Calculated properties

DFT (r2SCAN) predicts that the (010) surface of BeAlSiO4(OH) [P21/c] (ending in BeOH over O) has a surface energy of 0.72 J m-2.
r²SCAN+U gives sodium copper platinum oxide (NaCuPtO$_4$) [C2/m, No. 12] a Cu 3d PDOS per atom integrated over occupied states of 9.2, a copper 3d band centre (filled states only, Fermi level at zero) of -4.03 eV, a Pt 5d PDOS per atom integrated over occupied states of 7.5, a platinum 5d band centre (filled states only, Fermi level at zero) of -4.14 eV, an O 2p PDOS per atom integrated over occupied states of 4.9 and an oxygen 2p band centre (filled states only, Fermi level at zero) of -3.59 eV.
r²SCAN+rVV10 shifted to the HSE06 gap predicts that C$_{17}$H$_{19}$ClN$_2$O$_3$ [C2, No. 5] has a refractive index at 589 nm in a direction 40° from the a axis of 1.56, an index of refraction for b-polarized light (589 nm) of 1.89 and a refractive index at 38° from [001] at a wavelength of 589 nm of 2.18.
r²SCAN+rVV10 predicts that calcium copper arsenide (CaCu$_4$As$_2$) [R$\bar{3}$m, No. 166] has a mass density of 6.74 g cm⁻³, an energy relative to competing phases of 17 meV atom⁻¹, a cohesion energy of 3.96 eV per atom and a density of states at the Fermi energy of 0.19 per eV per atom.
r²SCAN+rVV10 predicts that CdSnAsP [R3m] (at 300 K) (remark: metallic, and in good metals electrons carry most of the heat; the lattice part leaves out scattering by electrons, so may be too high) has an a-axis phonon thermal conductivity κ$_{ph}$ of 12 W/m·K, a κ$_L$ along b of 12 W/m·K and a c-axis phonon thermal conductivity k$_{ph}$ of 6.9 W/m·K.
PET-OMat-S (machine-learned potential) gives the (110) surface of AlN [P42/mnm] (5.6 Å film) a surface energy of 2.27 J m-2.
DFT (r2SCAN) gives LaCeBe$_{26}$ intermetallic [F432, No. 209] an avg. Bader charge (La) of 1.32 e, an avg. Bader charge (Ce) of 1.36 e and an avg. Bader charge (Be) of -0.10 e.
vdW-DF3-opt2 gives SiO$_2$ (silicon dioxide) [P$\bar{3}$m1, No. 164] a volume of 9.5 A^3/atom. Experiment gives SiO2 (P3221) a volume of 13.03 Å³/atom (diffraction).
r²SCAN+U gives Ba4FeRuO8 [Cmmm] an average Ba vibrational frequency ω$_{av}$ of 110 cm^-1, an average Fe vibrational frequency ω$_{av}$ of 221 cm^-1, an average Ru vibrational frequency ω$_{av}$ of 260 cm^-1 and an average O vibrational frequency ω$_{av}$ of 355 cm^-1.
r²SCAN+rVV10 predicts that ZnWO$_4$ (zinc tungstate) [C2/c, No. 15] (at 300 K) has a cubic-to-harmonic force ratio in percent at classical thermal displacements of 14, a percent 4-phonon contribution to τ⁻¹ of heat-carrying phonons of 9 and a wave-like tunneling share of κ$_L$ in percent of 5.
r²SCAN+U gives potassium vanadium oxide (K$_3$V$_2$O$_6$) [I4/mmm, No. 139] a magnetic moment of 0.00 μ_B/atom.
DFT (r2SCAN) gives SrZnAl intermetallic [Pnma, No. 62] a nearest-neighbour Zn–Al distance of 2.70 Å and a nearest-neighbour Sr–Zn distance of 3.23 Å.